Calculated properties

r2SCAN gives a dilute solid solution of antimony in gupeiite (triiron silicide) (remark: it replaces Si) a heat of solution ΔH_sol at the solubility limit of 1.27 eV and a volume change of the host lattice of 10.4 Å³ per solute atom. r²SCAN shifted to the HSE06 gap gives τ-zirconium hydrogen phosphate an ordinary refractive index at 589 nm of 1.59 and a c-axis refractive index at 589 nm of 1.62. r2SCAN predicts that tricalcium aluminate (Ca₃Al₂O₆) (I4/mmm) has a phonon free energy Fph(50 K) of 70 meV per atom, a phonon free energy Fph(100 K) of 69 meV per atom, a phonon free energy Fph(200 K) of 62 meV per atom, a phonon free energy Fph(298 K) of 48 meV per atom, a phonon free energy Fph(600 K) of -32 meV per atom and a phonon free energy Fph(1000 K) of -192 meV per atom. r2SCAN predicts that AgZn3GaS5 (P1) has a modulus of rigidity of 29.4 GPa, a modulus of elasticity of 77.8 GPa, a transverse contraction ratio of 0.32, a ρ_calc of 4.36 g cm⁻³, a bulk modulus −V(∂P/∂V) of 73.8 GPa and a universal elastic anisotropy index of 0.23. HSE06 gives BaSbS₂F (P4/nmm) a computed direct gap Eg^dir of 0.70 eV, a computed Eg (with SOC) of 0.60 eV and a computed Eg^dir (with SOC) of 0.60 eV. r2SCAN gives HfSc₃N₄ (Pm3̄m) a mean atomic volume of 11.4 Å3/atom. r2SCAN predicts that ZrLa₂S₅ (Pnma) (T = 300 K) has a frequency below which phonons contribute 50% of κL of 45 cm⁻¹ and a frequency below which phonons contribute 90% of κL of 126 cm⁻¹. r2SCAN predicts that NbTi₇N₈ (Fm3̄m) has an orientation-averaged linear CTE (1000 K) of 9.8 ×10⁻⁶ K⁻¹ and an orientation-averaged linear CTE (1300 K) of 10.0 ×10⁻⁶ K⁻¹. PBEsol predicts that baddeleyite-type NbNO has a mean atomic volume of 10.5 Å3/atom. Experimentally, it has a volume of 10.65 Å³/atom (diffraction). r2SCAN gives NdHg2 (P6/mmm) an interband ε2 at 0.5 eV of 23, an interband ε2 at 0.75 eV of 27, an interband ε2 at 1 eV of 30, an interband ε2 at 1.25 eV of 24, an interband ε2 at 1.5 eV of 17 and an interband ε2 at 2 eV of 19. r2SCAN gives Ta₂AlC on Si(001) an interface energy E_int of 0.82 J m⁻². r2SCAN predicts that a (101̄1)-oriented Cu₅Ca surface (P6/mmm) (outermost layer Cu, subsurface Cu and Cu) has a workfunction of 4.24 eV. r2SCAN gives SrRh4Si3 (P4/mmm) an enthalpy of formation of -0.91 eV atom⁻¹. r2SCAN gives Zr₂BS MAX phase a modulus of rigidity of 108 GPa and a modulus of elasticity of 260 GPa. r²SCAN+rVV10 gives P63/mmc Ti2InN(0001) on P63/mcm Ti5Si3(10-10) an ideal work of separation of 4.60 J m⁻², a minimum distance across the interface d_min of 2.52 Å and a work function of the film minus that of the substrate of 0.15 eV. r2SCAN predicts that Ca4AuInN2 (Amm2) has a wavelength of the reflectance dip of 580 nm and a reflectance R(λ_dip) of 34 %. r²SCAN+rVV10 predicts that PbRbBr₂Cl (I4/mcm) has a mn* parallel to the (001) plane of 0.89 m₀ and a c-axis electron effective mass of 0.15 m₀. r2SCAN gives aluminum orthoborate (AlBO₃) (P6₃22) a net spin moment of 0.00 μ_B/atom. HSE06 gives Mg on Hf's site next to Ta on Hf's site in monoclinic HfO2 (P21/c) a (−1/−2) CTL above the VBM of 5.04 eV, a (−1/−2) CTL below the CBM of 0.65 eV, a (−2/−3) CTL above the VBM of 5.62 eV and a (−2/−3) CTL below the CBM of 0.07 eV. r²SCAN with HSE06 band edges predicts that a Cl dopant on a C site in 3C-silicon carbide (F4̄3m) (remark: further charges may be stable) has a (+3/+2) CTL above the VBM of 1.45 eV, a (+3/+2) CTL below the CBM of 0.78 eV, a (+2/+1) CTL above the VBM of 1.80 eV, a (+2/+1) CTL below the CBM of 0.43 eV and a (+1/0) CTL below the CBM of 0.04 eV. RPA@r²SCAN gives beta-oxygen (R3̄m) (remark: doubtful: the result may have an error that comes from the set-up or the analysis) an E − E(C2/m) of -33.47 meV per atom. r²SCAN+rVV10 with HSE06 band edges predicts that antisite Cs on the Na sublattice in NaCsTe (P4/nmm) has a (+1/0) CTL above the VBM of 0.18 eV and a (+1/0) CTL below the CBM of 2.72 eV. r2SCAN predicts that TiZr₄ (Ibam) has a lightness (L*) of 81, a redness (a*) of -1, a CIELAB b* of 0.00 and a colour coordinate C* (CIELAB) of 1. r2SCAN gives Hf₃BC₂ (R3̄m) a ρ_calc of 12.32 g cm⁻³, a crystal binding energy relative to isolated atoms of 7.72 eV atom⁻¹ and a N(EF) of 0.254 per eV per atom.